First-principles data

Within r²SCAN, MnFe14Si (Cmmm) is found to have a mean net atomic charge of Mn from Bader analysis of 0.29 e, a mean net atomic charge of Fe from Bader analysis of 0.01 e and a mean net atomic charge of Si from Bader analysis of -0.39 e. Within r²SCAN, Sr2Mg12Ag5 (R-3m) is found to have an electric field gradient (EFG) Vzz at strontium nuclei of 1.24 ×10²¹ V/m², a Sr quadrupolar asymmetry parameter ηQ of 0.00, a modulus of the strontium nuclear quadrupole coupling e²Qq/h of 9.15 MHz and a highest ν_NQR(Sr) of 1.52 MHz. Within r²SCAN+rVV10, Ba4Zr3TiO12 (100) (Im-3m) is found to have a surface energy γ of 1.34 J/m2. Y3Mg3RhCu2 (P-62m) was studied in r²SCAN, where its absorption cross section per particle volume (C_abs/V) for a small sphere immersed in water, 400 to 700 nm equals 25 μm²/μm³ and its absorption cross section per particle volume (C_abs/V) for a small sphere immersed in water, 700 to 1350 nm equals 6.1 μm²/μm³. LaRu2Ga2B (P4/mmm) was studied in r²SCAN, where its ρλ product along the least favorable axis equals 34.7 ×10⁻¹⁶ Ω m². Within r²SCAN, RhSb (P63/mmc) is found to have a cell volume per atom of 19.2 Å3/atom. As measured, RhSb (Pnma) has a volume of 18.26 Å³/atom (diffraction). The point defect Cr_Sn in Be2Sn2As3P (C2) (at the chemical potential limit most favorable to the defect) was studied in r²SCAN with HSE06 band edges, where its formation energy in the 0 charge state with the Fermi level at the valence band maximum equals 1.53 eV, its formation energy in the -1 charge state with the Fermi level at the valence band maximum equals 2.18 eV, its formation energy in the -2 charge state with the Fermi level at the valence band maximum equals 3.48 eV and its formation energy in the -3 charge state with the Fermi level at the valence band maximum equals 5.40 eV. Within vdW-DF3-opt2, Be4B (P4/nmm) is found to have an isotropic modulus of rigidity of 151 GPa, an effective isotropic Young modulus Y of 333 GPa, a polycrystalline Poisson's ratio ν of 0.104, a C11 of 376 GPa, a C12 of -13.3 GPa and a C13 of 58.2 GPa. In experiments on it, the shear modulus is 135 GPa (ceramic, contains BeO and BeB2 impurities, some porosity) and the Poisson's ratio is 0.094 (ceramic, 1.5% voids). HfAs2O7 (C2/c) was studied in r²SCAN shifted to the HSE06 gap, where its E_onset (direct absorption, α = 1/μm) equals 6.56 eV, its calculated E_onset − Eg equals 0.56 eV, its E_onset (direct absorption, α = 10/μm) equals 6.86 eV, its α_direct at λ = 589 nm equals 0.00 per μm and its theoretical maximum power conversion efficiency of a 0.5 μm thick solar cell from direct absorption equals 0.0 %. K3NaMg2F9 (P-3m1) was studied in r²SCAN, where its plasma frequency equals 0.92 eV, its square root of the mean-square Fermi velocity equals 0.77 ×10⁵ m/s, its ρλ equals 48.3 ×10⁻¹⁶ Ω m², its plasma frequency along the direction where it is lowest equals 0.59 eV, its largest principal value of ωp equals 1.05 eV and its ρλ product along the best axis equals 38.2 ×10⁻¹⁶ Ω m². The (001) surface of CuIn2AsTe2 (I-4m2) (ending in half a plane of Cu over Te, from the bulk band edges) was studied in HSE, where its surface electron affinity (EA) equals 4.43 eV. Within r²SCAN+rVV10, a TiGe2(010)/Cu3Au(100) stack is found to have a separation work of 2.63 J/m2, a minimum atom–atom distance between film and substrate of 2.29 Å and a Φ(TiGe2) − Φ(Cu3Au) of 0.18 eV.